| formula | symmetry | system | expt. | theory | remark | highest phonon wavenumber at q = 0 (without LO–TO splitting) [cm⁻¹] |
|---|---|---|---|---|---|---|
| half-Heusler YNiSb | - | pressurized to 1 GPa | - | GGA-PBEsol | without LO-TO splitting | 206 |
| W₇Ta | Pm-3 | - | - | EAM (force field) | without LO-TO splitting | 282 |
| SrHgO2 | R-3m | - | - | SevenNet-l3i5 (machine-learned potential) | without LO-TO splitting | 610 |
| NaN3 | R-3m | - | - | SevenNet-0 (machine-learned potential) | without LO-TO splitting | 2154 |
| LiNiBC | P4/nmm | - | - | r²SCAN | without LO-TO splitting | 1259 |
| cubic magnesium silicide | - | (001) in-plane biaxial strain of -2.25%, no out-of-plane cell relaxation | unstrained Mg2Si (Fm-3m): highest zone-centre phonon 267 cm⁻¹ (at 300 K) | r²SCAN | without LO-TO splitting | 311 |
| zinc-blende AlP | F-43m | +0.8% biaxial strain in the (110) plane | unstrained AlP (F-43m): zone-centre TO phonon 13.2 THz, or 440.3 cm⁻¹ | GGA-PBEsol | without LO-TO splitting | 430 |
| wurtzite boron phosphide | - | pressurized to 16 GPa | BP (zinc blende, F-43m) at ambient pressure: highest zone-centre phonon 794 cm⁻¹ (300 K, Raman scattering) | GGA-PBEsol | without LO-TO splitting | 875 |
| BaHg | Pm-3m | - | - | PET-OMAD-S (machine-learned potential) | without LO-TO splitting | 73 |
| CsTlO₂ | I4/mcm | - | - | r²SCAN | without LO-TO splitting | 645 |
| BiThO3(IO3) | Pca21 | - | - | r2SCAN+D4 | without LO-TO splitting | 780 |
| hexagonal tungsten carbide | - | - | - | GGA-PBE | without LO-TO splitting | 601 |
| OsB₂ (osmium diboride) | P6₃/mmc | - | - | PET-OMAD-S (machine-learned potential) | without LO-TO splitting | 699 |
| 2H-SiC | P63mc | -2.25% biaxial strain in the (10-10) plane | unstrained SiC (3-layer polytype, F-43m): highest zone-centre phonon 795 cm⁻¹ (Raman) | PET-OMat-S+D3(BJ) (machine-learned potential) | without LO-TO splitting | 879 |
| Zr₄CN₃ | Pm-3m | - | - | GGA-PBEsol | without LO-TO splitting | 548 |
| Zr2Ag | I4/mmm | +0.75% biaxial strain in the (001) plane | - | EAM (force field) | doubtful: it relaxed to a cell whose proportions differ from the given one's by over 8%; without LO-TO splitting | 178 |
| rock-salt rubidium iodide | Fm-3m | - | RbI (Fm-3m): highest zone-centre phonon 76 cm⁻¹ (film, far-infrared transmission) | LDA | without LO-TO splitting | 85 |
| zinc-blende CdTe | F-43m | - | highest zone-centre phonon 141 cm⁻¹ (Raman scattering) | PET-OMAD-S (machine-learned potential) | without LO-TO splitting | 143 |
| Ga2NP | P-4m2 | - | - | GGA-PBEsol | without LO-TO splitting | 492 |
| KB₂F₇ | P1 | - | - | r2SCAN+rVV10 | without LO-TO splitting | 1261 |
| WIr₂Al | P4/mmm | - | - | GGA-PBEsol | without LO-TO splitting | 367 |
| ScYAlN₃ | P3m1 | - | - | MACE-MPA-0 (machine-learned potential) | without LO-TO splitting | 649 |
| LiPdGa2 | Fm-3m | - | - | PET-OMAD-S (machine-learned potential) | without LO-TO splitting | 351 |
| hcp yttrium | - | - | - | r²SCAN | without LO-TO splitting | 158 |